Calculated properties

formula & space group & case & theory & remark & result & measured \\
\hline
monoclinic Au$_{2}$MgPd$_{6}$ & C2/m & - & r²SCAN & - & volume-normalized absorption cross section of a small nanosphere in water (400–700 nm) 19 μm²/μm³; volume-normalized absorption cross section of a small nanosphere in water (700–1350 nm) 4.1 μm²/μm³ & - \\
NbHS2 & R3m & - & r2SCAN+rVV10 & - & nearest-neighbour Nb–H distance 1.92 Å; nearest-neighbour H–S distance 2.52 Å; nearest-neighbour Nb–S distance 2.52 Å & - \\
cubic CaInPdRu & F$\bar{4}$3m & - & r²SCAN & - & lowest optical-branch frequency at the BZ center (negative for an imaginary mode) 121.8 cm^-1 & - \\
tetragonal Ge$_{2}$IrLaNi & I$\bar{4}$m2 & - & r²SCAN & - & formation enthalpy -0.74 eV atom⁻¹ & - \\
Ni2ZrS4 & P21/m & - & r2SCAN+rVV10 & - & site magnetic moment (max.) 1.24 μ_B; magnetisation μ$_{0M}$ 0.00 T; magnitude of the spin polarization at the Fermi level 0.00 %; lowest energy among non-FM spin configurations, referenced to FM -7 meV per magnetic atom & - \\
tetragonal Mn$_{2}$RuSn & I$\bar{4}$m2 & (001) face, terminated by a half layer of MnSn over MnRu & r²SCAN & - & μ$_{loc}$ (topmost Mn atoms) 3.94 μ_B & - \\
RbIn5S8 & C2/m & Mn on In's site, site 4i at 0.15 0 0.42, in the growth that favours it most & r2SCAN with HSE06 band edges & - & charge-state +4 formation energy (E$_{F}$ at the VB maximum) -1.63 eV; charge-state +3 formation energy (E$_{F}$ at the VB maximum) -1.70 eV; charge-state -1 formation energy (E$_{F}$ at the VB maximum) 1.73 eV & - \\
tetragonal Co$_{4}$HfSi$_{2}$ & P4$_{2}$/mnm & - & r²SCAN & - & formation enthalpy -0.45 eV atom⁻¹ & - \\
monticellite (CaMgO$_{4}$Si) & - & - & MS2 & - & compression modulus 109 GPa & bulk modulus 113 GPa (monticellite, 300 K) \\
orthorhombic Al$_{6}$Au$_{2}$Ga & Immm & - & r²SCAN & - & elastic shear modulus 51.4 GPa; elastic modulus (E) 132 GPa; Poisson's coefficient ν 0.29; ρ 6.39 g/cm³; bulk modulus (K) 103 GPa; A^U 1.1 & - \\
tetragonal As$_{4}$Ga$_{5}$P & I$\bar{4}$ & - & HISS & without LO-TO splitting & top zone-centre optical mode 372 cm^-1 & - \\
RuAl6Ge2 & P-62m & - & r²SCAN & - & formation enthalpy -0.18 eV atom⁻¹ & - \\
gallium arsenide/In$_{0.75}$Ga$_{0.25}$P$_{0.875}$Sb$_{0.125}$ heterojunction (substrate: GaAs(001)) & - & - & HSE06 with spin–orbit coupling & - & conduction band step from GaAs to In$_{0.75}$Ga$_{0.25}$P$_{0.875}$Sb$_{0.125}$ -0.088 eV; valence band step from In$_{0.75}$Ga$_{0.25}$P$_{0.875}$Sb$_{0.125}$ to GaAs -0.047 eV; theoretical band gap E$_{g}$ of GaAs 1.304 eV; theoretical band gap E$_{g}$ of In$_{0.75}$Ga$_{0.25}$P$_{0.875}$Sb$_{0.125}$ 1.170 eV & - \\
monoclinic F$_{4}$TlV & P2$_{1}$/m & - & r2SCAN+U & - & energy above the hull (EAH) 14 meV/atom; ρ 5.74 g/cm³; spin-orbit-corrected formation energy per atom -2.781 eV atom⁻¹ & - \\
Mo$_{52}$Ta$_{26}$Ti$_{22}$ metallic glass & - & - & r²SCAN & a learned potential made the glass; some cells are partly ordered & mass density 10.6 g/cm³ & - \\
trigonal Ge$_{2}$Sb$_{2}$Se$_{5}$ & P$\bar{3}$m1 & v$_{\mathrm{Sb}}$ center, Δμ at the growth limit of lowest defect ΔH$_{f}$ & r2SCAN+rVV10 with HSE06 band edges & Its formation energy is below zero at every Fermi level, so either the crystal takes up this defect in bulk, or a competing phase that would limit it isn't listed & charge-state 0 formation energy (E$_{F}$ at the VB maximum) -0.37 eV; charge-state -1 formation energy (E$_{F}$ at the VB maximum) -0.37 eV; charge-state -2 formation energy (E$_{F}$ at the VB maximum) -0.37 eV; charge-state -3 formation energy (E$_{F}$ at the VB maximum) -0.36 eV & - \\
cubic CdF$_{3}$Rb & Pm$\bar{3}$m & - & r²SCAN & - & energy above the hull (EAH) 0.0 meV/atom; E$_{coh}$ per atom 3.60 eV atom⁻¹; ρ 4.92 g/cm³ & density 4.971 g/cm³ (perovskite (cubic), 298 K, X-ray) \\
tetragonal LiMoZr$_{2}$ & P4/mmm & - & TM & doubtful: it relaxed to a cell whose proportions differ from the given one's by over 8% & formation enthalpy 0.12 eV atom⁻¹ & - \\
scheelite-type YVO4 & I41/a & electrons & r2SCAN with spin–orbit coupling & - & S (600 K, doping 1e+18 cm⁻³) -820 uV/K; S (600 K, doping 1e+19 cm⁻³) -622 uV/K; S (600 K, doping 1e+20 cm⁻³) -425 uV/K; S (600 K, doping 1e+21 cm⁻³) -233 uV/K & - \\
orthorhombic HfO$_{3}$Pb & Ima2 & - & PET-MAD-S 1.6 (machine-learned potential) & - & V/N 15.2 A^3/atom & HfO3Pb (Pbam): volume 13.97 Å³/atom (diffraction) \\
tetragonal Br$_{6}$SbSnTl & P4$_{2}$nm & - & r2SCAN+rVV10 & - & V$_{zz}$ at the Tl nucleus 3.18 ×10²¹ V/m²; asymmetry parameter η of the Tl EFG tensor 0.37; V$_{zz}$ at the Sn nucleus -1.63 ×10²¹ V/m²; asymmetry parameter η of the Sn EFG tensor 0.34; V$_{zz}$ at the Sb nucleus -4.35 ×10²¹ V/m²; asymmetry parameter η of the Sb EFG tensor 0.48 & - \\
Zn2SeS & R3m & S on Zn's site, site 3a at 0 0 0, in the growth that favours it most & r2SCAN with HSE06 band edges & further charges may be stable & charge-state +2 formation energy (E$_{F}$ at the VB maximum) 1.93 eV; charge-state +1 formation energy (E$_{F}$ at the VB maximum) 2.06 eV; charge-state 0 formation energy (E$_{F}$ at the VB maximum) 2.60 eV; charge-state -1 formation energy (E$_{F}$ at the VB maximum) 4.20 eV; charge-state -2 formation energy (E$_{F}$ at the VB maximum) 5.77 eV & - \\
orthorhombic NRhZr$_{3}$ & Cmcm & (110) face, 6.2-Å-thick slab & MGGAC & - & electronic DOS in a window of about ±0.2 eV centered on the Fermi energy 0.439 states/eV per atom & - \\
olivine MnO$_{4}$P & - & O 1s XPS peak, reference: IrO2, in space group 136 & r²SCAN & - & electron binding energy with the valence band edge E$_{v}$ taken as zero 529.83 eV; core-level shift -0.17 eV; initial-state BE shift -2.26 eV; core-hole screening contribution to the binding energy shift 2.09 eV & - \\
SrFe2O4 & P21/c & - & r2SCAN+U & - & compression modulus 82 GPa & - \\
monoclinic Se$_{6}$TaTe$_{2}$Ti$_{3}$ & P2/m & - & rVV10 & - & compression modulus 37 GPa & - \\
La3Co4Ni11 & Cmmm & - & r²SCAN & - & site magnetic moment (max.) 1.88 μ_B; magnetisation μ$_{0M}$ 0.47 T; magnitude of the spin polarization at the Fermi level 55 %; lowest energy among non-FM spin configurations, referenced to FM 8 meV per magnetic atom & - \\
monoclinic BiO$_{5}$PbV & C2/m & - & r²SCAN & - & electron mass 10° off the a-axis 1.1 m₀; m$_{e}$* (10° from c*) 1.4 m₀; electron mass parallel to the b-axis 1.5 m₀ & - \\
monoclinic scandium niobate (110) with a cubic indium arsenide (110) overlayer & - & - & r2SCAN+rVV10 & - & work of interfacial separation 0.469 J m-2; closest atomic contact across the interface 2.10 Å; dipole potential step across the interface 0.520 eV & - \\
cadmium chloride/arsenene bilayer & - & - & r2SCAN+rVV10 & - & E$_{bind}$ 9.79 meV/Å²; interlayer spacing 3.53 Å; interlayer dipole step -0.0678 eV & - \\
rhombohedral CoRuSi$_{3}$V & R3m & external pressure of 12 GPa & SevenNet-l3i5 (machine-learned potential) & - & lowest optical-branch frequency at the BZ center (negative for an imaginary mode) 70.40 cm^-1 & - \\
orthorhombic Ca$_{3}$Ga$_{3}$Pt$_{2}$ & Cmcm & - & r²SCAN & - & occupation n_5d per Pt atom 9.1; centroid of the occupied Pt 5d PDOS (E$_{F}$ = 0) -3.41 eV; occupation n_4s per Ga atom 1.5; centroid of the occupied Ga 4s PDOS (E$_{F}$ = 0) -6.24 eV; occupation n_4p per Ga atom 2.6; centroid of the occupied Ga 4p PDOS (E$_{F}$ = 0) -2.36 eV & - \\